crystal & space group & method & remark & estimated E$_{abs}$ (Ce³⁺, lowest 4f→5d) [eV] \\
\hline
ordered Ba$_{0.25}$Ca$_{0.75}$Mg$_{2}$N$_{2}$ & P-3m1 & PBEsol ΔSCF, scaled to measurement & - & 1.89 \\
Rb2GdScO4 & P2/m & PBEsol ΔSCF, scaled to measurement & - & 2.09 \\
ordered Cs$_{2}$Ba$_{0.5}$Ca$_{0.5}$H$_{4}$ & Cmmm & PBEsol ΔSCF, scaled to measurement & in a strongly distorted host & 1.99 \\
Na2Li2Sr2CaSi2N6 & Cm & PBEsol ΔSCF, scaled to measurement & - & 1.76 \\